Simulation summary

Task: estimate the HSE result for K$_2$Li$_4$Lu$_4$O$_9$ (space group C2/m).
Answer: calculated E$_{gap}$ 5.29 eV

Q: What does HSE give for Ca$_3$Al$_2$(SeO$_3$)$_6$ (space group R$\bar{3}$c)?
A: The calculated E$_{gap}$ is 5.32 eV.

Task: estimate the r2SCAN+rVV10 result for C14H14BrNO2 (space group Cc).
Answer: calculated E$_{gap}$ 4.54 eV

Task: estimate the HSE result for monoclinic Rb₃GdBr₆ (space group C2).
Answer: calculated E$_{gap}$ 5.60 eV

Task: estimate the HSE result for Ac2BrF5 (space group Immm).
Answer: calculated E$_{gap}$ 6.68 eV

Q: What does HSE give for ordered Cd$_{0.75}$Hg$_{0.25}$Se (space group Pm$\bar{3}$m)?
A: The calculated E$_{gap}$ is 0.00 eV.

Task: estimate the HSE result for NaY(IO$_3$)$_4$ (space group Cc).
Answer: calculated E$_{gap}$ 4.61 eV

Task: estimate the HSE result for GeO (space group Pmn2$_1$).
Answer: calculated E$_{gap}$ 1.62 eV

Task: estimate the HSEsol result for CaCoS$_2$O$_8$ (space group C2/m) (120° spiral magnetic order).
Answer: calculated E$_{gap}$ 4.69 eV

Q: What does r²SCAN give for La$_3$ZnGe$_3$ (space group Imm2)?
A: The calculated E$_{gap}$ is 0.00 eV.

Task: estimate the r²SCAN result for K$_2$SrSn$_4$ (space group C2/c).
Answer: calculated E$_{gap}$ 0.00 eV

Q: What does HSE give for Na$_3$Y$_3$PaSe$_8$ (space group R$\bar{3}$m)?
A: The calculated E$_{gap}$ is 1.93 eV.

Q: What does HSE give for monoclinic LuNbS₃O (space group C2)?
A: The calculated E$_{gap}$ is 1.56 eV.

Task: estimate the HSE result for C$_{18}$H$_6$Mg$_3$O$_{12}$ (space group R$\bar{3}$).
Answer: calculated E$_{gap}$ 4.33 eV

Task: estimate the r²SCAN result for Ni$_5$Ge$_2$ (space group Cccm).
Answer: calculated E$_{gap}$ 0.00 eV

Q: What does MGGAC give for In3BP4 (space group Pmm2) (on the lattice of Ga3BP4)?
A: The calculated E$_{gap}$ is 0.58 eV.

Q: What does r2SCAN+U give for Ag5Ni2V3O12 (space group C2)?
A: The calculated E$_{gap}$ is 1.09 eV.

Task: estimate the r²SCAN result for Tm$_2$O$_3$ (space group R$\bar{3}$c) (remark: 4f levels left out).
Answer: calculated E$_{gap}$ 5.12 eV
When Tm2O3 (Ia-3) is measured, the band gap is 5.4 eV.

Q: What does B3LYP give for w-BN (space group P63mc) (+2.4% uniaxial strain along [1-100], other dimensions held)?
A: The calculated E$_{gap}$ is 7.35 eV.
Experimentally, unstrained BN (phase not stated) has a band gap of 6.4 eV (300 K, indirect).

Q: What does PBEsol+DMFT give for MnHg$_3$Se$_4$ (space group P$\bar{4}$3m)?
A: The calculated E$_{gap}$ is 0.42 eV.

Task: estimate the r²SCAN result for CuPd$_5$Se$_8$ (space group F$\bar{4}$3m).
Answer: calculated E$_{gap}$ 0.00 eV

Task: estimate the r2SCAN+U result for ordered Sr$_{0.5}$Ca$_{3.5}$Mn$_3$FeO$_{12}$ (space group Amm2).
Answer: calculated E$_{gap}$ 0.00 eV

Task: estimate the r2SCAN+rVV10 result for ordered In$_{2.5}$Ga$_{0.5}$Cl$_4$ (space group F$\bar{4}$3m).
Answer: calculated E$_{gap}$ 3.08 eV

Task: estimate the rev-vdW-DF2 result for ZrMoS$_2$Te$_2$ (space group P$\bar{6}$m2).
Answer: calculated E$_{gap}$ 0.00 eV

Task: estimate the DFT-LDA result for AlSbO$_4$ (space group P2$_1$/c) (lattice parameters set to ScSbO$_4$ values).
Answer: calculated E$_{gap}$ 0.68 eV

Q: What does v2-sregTM give for AuInTe$_4$ (space group C2/m) (+3% isotropic strain within the (001) plane)?
A: The calculated E$_{gap}$ is 0.00 eV.

Task: estimate the HSE result for Sm$_3$Si$_2$O$_8$Cl (space group Pnma) (remark: 4f levels left out).
Answer: calculated E$_{gap}$ 6.08 eV

Task: estimate the HSE06+D3 result for CHN$_5$O$_3$ (space group Cc) (uniaxially strained by -2.4% along [001], zero transverse strain).
Answer: calculated E$_{gap}$ 4.81 eV

Task: estimate the GW (G0W0 from r2SCAN) result for Na3Ag3W2O6F6 (space group R-3).
Answer: calculated E$_{gap}$ 4.38 eV

Q: What does vdW-DF2 give for La$_4$Mg$_3$Ga (space group R$\bar{3}$m) (external pressure of 2 GPa)?
A: The calculated E$_{gap}$ is 0.00 eV.

Q: What does r²SCAN give for Mg$_6$Rh$_5$In (space group Immm)?
A: The calculated E$_{gap}$ is 0.00 eV.

Q: What does HSE give for NaNbO$_3$ (space group Pnma)?
A: The calculated E$_{gap}$ is 3.42 eV.
When NaNbO3 (Pbcm) is measured, the band gap is 3.78 eV (295 K, spectroscopic ellipsometry).